Task: estimate the r2SCAN result for Ni6Co2Cu3Al [Immm] (remark: doubtful: it includes the strain energy of another functional's geometry).
Answer: ΔEf -0.07 eV per atom

Q: What does r²SCAN+rVV10 give for scandium gallium antimonide (ScGaSb2) [Pnma]?
A: The cell volume per atom is 26.0 Å³/atom.

Q: What does LDA give for Br4 Cd1 I2 In1 Tl1 [C2]?
A: The cell volume per atom is 33.5 Å³/atom.

Q: What does r2SCAN give for copper platinum fluoride (CuPtF6) [P-1]?
A: The elastic stiffness C11 is 57.4 GPa, the elastic stiffness C12 is 26.3 GPa, the elastic stiffness C13 is 40.8 GPa, the elastic stiffness C22 is 59.7 GPa, the elastic stiffness C23 is 42.2 GPa and the elastic stiffness C33 is 98.0 GPa.

Q: What does r2SCAN give for titanium zinc antimonide (Ti5ZnSb3) [P63/mcm]?
A: The shear modulus is 79.3 GPa, the E is 196 GPa, the Poisson's ratio (μ) is 0.24, the ρ is 6.99 g/cm^3, the incompressibility K is 125 GPa and the universal anisotropy index A^U is 0.07.

Q: What does r²SCAN+U+rVV10 give for KAgMnI4 [I-4]?
A: The m* of holes parallel to the (001) plane is 4.3 mₑ and the hole mass parallel to the c-axis is 3.1 mₑ.

Task: estimate the perturbation theory (r²SCAN) result for lanthanum mercury sulfide (La2HgS4) [C2/m].
Answer: ion-clamped dielectric constant passed to AMSET 5.6

Task: estimate the r2SCAN result for Ba3(BO3)P [P63/mmc] (remark: without LO-TO splitting).
Answer: highest phonon wavenumber at q = 0 (without LO–TO splitting) 1202 1/cm

Q: What does r²SCAN + SOC give for Ca4CdF10 [R-3m]?
A: The Eg (r2SCAN+SOC) is 5.50 eV.

Task: estimate the r²SCAN with HSE06 band edges result for Zn vacancy in Ba3ZnON2 [P4/mmm] (in the growth that favours it most).
Answer: formation energy (charge +4, Fermi level at VBM) -1.79 eV, formation energy (charge +3, Fermi level at VBM) -1.66 eV, formation energy (charge +2, Fermi level at VBM) -1.19 eV and formation energy (charge 0, Fermi level at VBM) 1.21 eV

Task: estimate the r2SCAN result for CrV2Te4 [Cm].
Answer: Cr 3d electron count per atom (filled states) 4.9, Cr 3d-band center vs. EF (occupied states) -2.24 eV, V 3d electron count per atom (filled states) 3.8, V 3d-band center vs. EF (occupied states) -1.53 eV, Te 5s electron count per atom (filled states) 1.8 and Te 5s-band center vs. EF (occupied states) -11.41 eV

Task: estimate the WC result for the Ca-Al-La-Ag compound CaAlLaAg [P4mm] (remark: doubtful).
Answer: electronic DOS in a window of about ±0.2 eV centered on the Fermi energy 0.668 states/eV per atom and mean magnitude of the group velocity on the Fermi surface 2.662 10⁵ m/s

Q: What does rVV10 give for Cs1 Ge1 Se4 Sm1 [P212121]?
A: The lattice parameter a is 6.827 Å, the b-axis lattice constant is 7.166 Å and the lattice constant c is 18.334 Å.
As measured, Cs1 Ge1 Se4 Sm1 (P212121) has a = 6.707, b = 7.067, c = 18.334 Å (298 K, diffraction, on the paper's own axes).

Q: What does r²SCAN + SOC give for Ba1 Cd1 F1 P1 [P4/nmm]?
A: The conductivity-to-relaxation-time ratio (undoped, a direction, 900 K) is 0.0019 ×10¹⁸ per Ω m s and the intrinsic electrical conductivity in the c direction divided by the relaxation time at 900 K is 0.00013 ×10¹⁸ per Ω m s.

Q: What does r2SCAN give for the Sc-Pt-Cu-In compound Sc3Pt2CuIn3 [P-62m]?
A: The ρλ figure of merit along the worst transport axis is 33.9 ×10⁻¹⁶ Ω m².

Q: What does r2SCAN give for beta-SrSi2 [I41/amd]?
A: The bulk modulus B0 is 58 GPa.
Experimentally, SrSi2 (SrSi2 type, P4332) has a bulk modulus of 50.3 GPa.

Task: estimate the HSE06 + SOC result for hole-type charge carriers in rhodium vanadium oxide (RhV3O9) [C2/c].
Answer: maximum PF/τ at room temperature 12 ×10¹⁰ W/(m K² s), maximum PF/τ at 600 K 12 ×10¹⁰ W/(m K² s) and maximum PF/τ at 900 K 11 ×10¹⁰ W/(m K² s)

Q: What does r2SCAN give for sodium europium platinum phosphide (NaEuPt2P2) [P63/mmc]?
A: The unscreened free-electron (Drude) plasma energy is 4.65 eV, the minimum Drude plasma frequency over polarization directions is 2.01 eV, the lowest plasmon energy ħω_pl is 15.66 eV, the Q_LSP (−ε′/ε″) at 633 nm is 0.56, the solar absorptance of an opaque sample is 45 % and the visible light transmittance of a 10 nm film is 43 %.

Task: estimate the r2SCAN result for LaMnGa3 [I-4m2].
Answer: saturation magnetisation μ_0M_s 0.46 T and P(EF) -31 %

Q: What does r2SCAN give for the Ti-Cr-Pd compound Ti2CrPd [P4/mmm]?
A: The ΔEf is -0.31 eV per atom.

Q: What does HSE06 give for B1 Ce1 Cr1 O5 [C2/c]?
A: The largest sphere-integrated Cr moment magnitude is 2.30 Bohr magnetons.

Q: What does PBEsol give for lead tin magnesium telluride (PbSn2Mg2Te5) [I4mm] (+1% axial strain in the [110] direction)?
A: The strain energy is 1.012 meV/atom and the uniaxial tensile stress (negative in compression) is 1.078 GPa.

Task: estimate the r²SCAN with HSE06 band edges result for a Sn_{Bi} center in wittichenite BiCu3S3 (in the growth limit that most favours this defect).
Answer: defect formation enthalpy with the Fermi energy at midgap 0.63 eV

Task: estimate the r²SCAN+rVV10 result for hexagonal Ru(10-10) deposited on AlB2-type YSi2(10-11), coincidence cell 2.
Answer: work of separation W_sep 4.14 J/m2, closest atomic contact across the interface 2.35 Å and contact potential across the interface 0.711 eV